Simulation summary

Hg2TiO4 (P4322) | HSE06 | theoretical band gap: 1.59 eV
ScVF7 (#63) | r2SCAN+U (remark: has imaginary modes; without LO-TO splitting) | top optical phonon: 743 cm⁻¹
Gd2O3 (#206) | HSE06 | theoretical band gap: 5.15 eV [lab value: band gap = 5.3 eV (bixbyite)]
ThSbSe (#129) | r2SCAN+rVV10 | states at the Fermi level: 0.43 per eV per atom
Ca2Rh2InSn3 (#8) | r²SCAN | field gradient Vzz (In): 10.2 ×10²¹ V/m² | field gradient's asymmetry (In): 0.16 | quadrupole coupling size (In): 190 MHz | highest NQR line (In): 31.6 MHz
HoB12H12 (#15) | r²SCAN (remark: 4f levels left out) | energy above hull: 0.0 meV/atom | density: 2.00 g/cm³ | net moment without 4f moments: 0.00 μB per formula unit
C6Cl2N4S2 (#14), at 2 GPa | r2SCAN+D3(BJ) | hole mass (harmonic mean over directions): 2.939 m_e
Cu3VSe3Te (#160), on the lattice of Cu3NbSe3Te | HSE06 | theoretical smallest direct gap: 1.886 eV
Tl2UV2S6 (#12) | r²SCAN | energy above hull: 0.0 meV/atom | cohesive energy: 4.55 eV/atom | density: 5.92 g/cm³ | formation energy with spin-orbit coupling: -1.193 eV/atom
SrIn2S4 (#63) | r²SCAN | mean electron mass: 0.35 electron masses
PoTe3Se8 (#10) | vdW-DF2 | bulk modulus: 24 GPa
dolomite CaMg(CO3)2 (#148) | BEEF-vdW | volume: 11.2 Å³ per atom [lab value: volume = 10.67 Å³/atom (diffraction)]
Zr2Fe2GeSiC (#8) | r²SCAN | elastic constant (C46): -4.7 GPa
(111) RbCu2S3 surface (#12) | r²SCAN (remark: may be polar) | surface energy: 0.13 J/m²
Ba2ZnMoO6 (Fm-3m) | HSE06 | theoretical least direct gap: 3.68 eV | theoretical band gap with spin-orbit coupling: 3.62 eV
(100) perovskite YTiO3 surface, top layer 2 O, then Y, from the bulk band edges | r²SCAN | surface ionization energy: 3.16 eV
karrooite (MgTi2O5), +1.6% biaxial strain in the (010) plane | HSE06 | theoretical band gap: 4.38 eV [lab value: unstrained MgTi2O5 (Cmcm): band gap = 3.6 eV (298 K)]
CoRuIr (#44) | r²SCAN | net moment: 0.46 μB per atom
NbIrSi (#216) | PET-MAD-S 1.6 (machine-learned potential) | lowest optical phonon at the zone centre (negative if imaginary): 223.2 cm⁻¹
InSb(110) with a cubic La2O3(110) overlayer | r2SCAN+rVV10 | work of separation: 0.467 J/m² | shortest distance across: 2.10 Å | interface dipole: -1.47 eV
InAlTeO6 (P-31c) | r²SCAN | mean on site force constant (In): 218 N/m | mean on site force constant (Al): 328 N/m | mean on site force constant (Te): 802 N/m | mean on site force constant (O): 265 N/m
CsThCuPo3 (#62) | r2SCAN+rVV10 (remark: another defect is cheaper) | energy of the cheapest swap of two unlike atoms: 2.34 eV
KIrF6 (#166) | r²SCAN (remark: doubtful) | mean electron mass: 6.19 electron masses
eulytine (Bi4Si3O12), hole carriers | HSE06+SOC | Seebeck coefficient at 600 K (doping 1e+18 per cm³): 692 μV/K | Seebeck coefficient at 600 K (doping 1e+19 per cm³): 494 μV/K | Seebeck coefficient at 600 K (doping 1e+20 per cm³): 298 μV/K | Seebeck coefficient at 600 K (doping 1e+21 per cm³): 118 μV/K